Computed values

Task: estimate the HSE06+D3 result for C₆H₃Cl₃ [C2/c] (at 2 GPa).
Answer: calculated VBM–CBM gap 4.44 eV

Q: What does RS-DDH give for the gold iridium sulfide AuIrS₂ [R3̄m] (+2% uniaxial strain along [0001], other dimensions held)?
A: The calculated VBM–CBM gap is 1.58 eV.

Q: What does TASK give for lithium niobite (NbLiO₂)?
A: The calculated VBM–CBM gap is 1.96 eV.

Q: What does r²SCAN+rVV10 give for CdLi₂GeBr₆ [R3]?
A: The calculated VBM–CBM gap is 2.88 eV.

Q: What does HSE06+D3 give for Sb₂SiSe₅ [P1̄]?
A: The calculated VBM–CBM gap is 1.80 eV.

Q: What does HSE06 give for the lithium osmium oxide Li₅OsO₅ [C2/m]?
A: The calculated VBM–CBM gap is 2.73 eV.

Task: estimate the HSE06 result for the (0 1 0) facet of In₃NAsSb [Cm] (4.1 Å film).
Answer: calculated VBM–CBM gap 2.24 eV

Q: What does HSE06 give for the barium manganese chloride BaMnCl₅ [Cc]?
A: The calculated VBM–CBM gap is 2.41 eV.

Q: What does HSE06 give for Mn₂Te₃O₉ [P2₁2₁2₁]?
A: The calculated VBM–CBM gap is 2.17 eV.

Q: What does r2SCAN give for the mercury aluminum telluride HgAl₂Te₄ [Pmn2₁]?
A: The calculated VBM–CBM gap is 1.37 eV.

Task: estimate the HSE06 result for Pr₂O₂Te [I4/mmm] (remark: 4f levels left out).
Answer: calculated VBM–CBM gap 2.36 eV
When it is measured, the band gap is 2.6 eV (powder, diffuse reflectance).

Task: estimate the HSE06 result for C5Sn3 [R3m].
Answer: calculated VBM–CBM gap 0.00 eV

Q: What does HSE06 give for Ca₂Si₅N₈ [Cc]?
A: The calculated VBM–CBM gap is 4.67 eV.
Experiment gives it an optical gap of 4.44 eV (monoclinic).

Q: What does HISS+SOC give for the (1 0 1) facet of intermetallic PtCuGa₄ [P4/mmm] (10.1 Å film)?
A: The calculated VBM–CBM gap is 0.00 eV.

Task: estimate the HSE06 result for BaCuCO₃F₂ [P6₃/m].
Answer: calculated VBM–CBM gap 3.84 eV

Q: What does r2SCAN give for intermetallic Mo₈RuZn [C2/m]?
A: The calculated VBM–CBM gap is 0.00 eV.

Q: What does HSE06+D3(BJ) give for an ultrathin sheet of manganese ruthenium selenide MnRuSe₂ [P4̄m2] (2 layers) (remark: doubtful)?
A: The calculated VBM–CBM gap is 0.00 eV.

Task: estimate the HSE06 result for VCuRb₂Te₂Se₂ [Fdd2].
Answer: calculated VBM–CBM gap 1.35 eV

Task: estimate the r²SCAN+rVV10 result for erniggliite (SnTl₂As₂S₆).
Answer: calculated VBM–CBM gap 1.26 eV
Experimentally, it has a band gap of 1.68 eV (powder, diffuse reflectance).

Task: estimate the HSE06 result for ordered PtSe₁.₅S₀.₅ [P3̄m1].
Answer: calculated VBM–CBM gap 0.33 eV

Task: estimate the r²SCAN+D3(BJ) result for the ruthenium oxide RuO₄ [I4̄2m].
Answer: calculated VBM–CBM gap 2.56 eV

Q: What does PBEsol give for Ti₂Zr₃C₄N [Imm2]?
A: The calculated VBM–CBM gap is 0.00 eV.

Q: What does r2SCAN give for BaPt2Zn [R-3m]?
A: The calculated VBM–CBM gap is 0.00 eV.

Q: What does HSE06 give for Pu₂Br₂F₃ [C2/m]?
A: The calculated VBM–CBM gap is 1.54 eV.

Task: estimate the HSE06 result for V2O5·3H2O [P1].
Answer: calculated VBM–CBM gap 2.97 eV

Q: What does HSE06 give for Pu₂SeS₂ [Immm]?
A: The calculated VBM–CBM gap is 1.96 eV.

Q: What does HSE06 give for Mg2ScCr3Se8 [R-3m]?
A: The calculated VBM–CBM gap is 1.86 eV.

Q: What does r2SCAN give for Pt2Ge3 [P21/m]?
A: The calculated VBM–CBM gap is 0.00 eV.

Q: What does r2SCAN give for TiBaTeO₆ [P312]?
A: The calculated VBM–CBM gap is 2.98 eV.

Task: estimate the SCAN result for intermetallic Sc₂Co₂Zn [Immm].
Answer: calculated VBM–CBM gap 0.00 eV

Task: estimate the HSE06+D3(BJ) result for ScAs3Se6 [R3m].
Answer: calculated VBM–CBM gap 0.96 eV

Task: estimate the PBEsol result for LiNO3 [R-3c].
Answer: calculated VBM–CBM gap 3.11 eV